Simulation summary

| Compound | Functional | Electronic permittivity | Ionic permittivity | Refractive index | Birefringence | Reflectance below the gap | Electronic polarisability [Å³ per formula unit] | measured |
|---|---|---|---|---|---|---|---|---|
| δ-RbPbI₃ | r²SCAN and r²SCAN+rVV10 | 4.60 | 7.61 | 2.15 | 0.147 | 0.133 | 27.6 | RbPbI3 (Pnma): electronic permittivity 4.82 (film, refractive index from interference) |